orthorhombic Ag3Sn
functional: r²SCAN
vibrational entropy (50 K): 36.0 J/(mol K)
vibrational entropy (100 K): 87.2 J/(mol K)
vibrational entropy (200 K): 151.2 J/(mol K)
vibrational entropy (298 K): 190.0 J/(mol K)
vibrational entropy (600 K): 258.8 J/(mol K)
vibrational entropy (1000 K): 309.6 J/(mol K)
observed: standard entropy = 187.5 J/(mol K) (298.15 K, solid-state EMF at 327-427 K)

IrRhAl4(010) slab in C2/m, 3.6 Å film
functional: PBEsol+DMFT
electronic heat capacity coefficient γ: 4.002 mJ/(mol K²)

NiAlAsSe in P-3m1
functional: PET-MAD, harmonic, at constant volume, on a structure that the potential relaxed and DFT didn't
harmonic heat capacity at 298 K by a learned potential: 91.2 J/(mol K)

Ti2NbZn3(110) slab in P4/mmm, 7.9 Å film
functional: PBEsol+DMFT
remark: doubtful: the k-mesh, or the interpolation on it, may be too coarse
electronic heat capacity coefficient γ: 20.424 mJ/(mol K²)

Tl2CdU2Se6 in C2/m
functional: r2SCAN+rVV10
energy above hull: 41 meV/atom
cohesive energy: 4.18 eV/atom
states at Fermi level: 0.21 per eV per atom
unenhanced Sommerfeld coefficient: 5.6 mJ/(mol K²)
density: 7.26 g/cm³
formation energy with spin-orbit coupling: -1.045 eV/atom

In5P3S3 in Pmm2
functional: r2SCAN+rVV10
isochoric heat capacity (50 K): 86 J/(mol K)
isochoric heat capacity (100 K): 151 J/(mol K)
isochoric heat capacity (200 K): 223 J/(mol K)
isochoric heat capacity (298 K): 249 J/(mol K)
isochoric heat capacity (600 K): 267 J/(mol K)
isochoric heat capacity (1000 K): 272 J/(mol K)

Cs9Tl4O3 in I23
functional: r²SCAN
energy above hull: 12 meV/atom
cohesive energy: 2.15 eV/atom
states at Fermi level: 0.36 per eV per atom
unenhanced Sommerfeld coefficient: 13.4 mJ/(mol K²)
density: 5.54 g/cm³
formation energy with spin-orbit coupling: -0.753 eV/atom

X2-Y2SiO5
functional: r²SCAN
isochoric heat capacity (50 K): 20.0 J/(mol K)
isochoric heat capacity (100 K): 58.4 J/(mol K)
isochoric heat capacity (200 K): 113.6 J/(mol K)
isochoric heat capacity (298 K): 143.2 J/(mol K)
isochoric heat capacity (600 K): 180.0 J/(mol K)
isochoric heat capacity (1000 K): 192.0 J/(mol K)

CaLu2O4 in Cmcm
functional: r²SCAN
isochoric heat capacity (50 K): 25.9 J/(mol K)
isochoric heat capacity (100 K): 64.4 J/(mol K)
isochoric heat capacity (200 K): 119.0 J/(mol K)
isochoric heat capacity (298 K): 143.5 J/(mol K)
isochoric heat capacity (600 K): 165.9 J/(mol K)
isochoric heat capacity (1000 K): 171.5 J/(mol K)

Zr2FeNiSb2 in I-42d
functional: r²SCAN
vibrational entropy (50 K): 11.4 J/(mol K)
vibrational entropy (100 K): 51.6 J/(mol K)
vibrational entropy (200 K): 128.4 J/(mol K)
vibrational entropy (298 K): 182.4 J/(mol K)
vibrational entropy (600 K): 283.2 J/(mol K)
vibrational entropy (1000 K): 358.8 J/(mol K)

KRuPb2O6(010) slab in P2_1/c, 6.3 Å film
functional: PBEsol+DMFT
electronic heat capacity coefficient γ: 23.96 mJ/(mol K²)

Ba2Se in P-3m1
functional: r2SCAN+rVV10
energy above hull: 85 meV/atom
cohesive energy: 3.90 eV/atom
states at Fermi level: 0.65 per eV per atom
unenhanced Sommerfeld coefficient: 4.56 mJ/(mol K²)
density: 4.05 g/cm³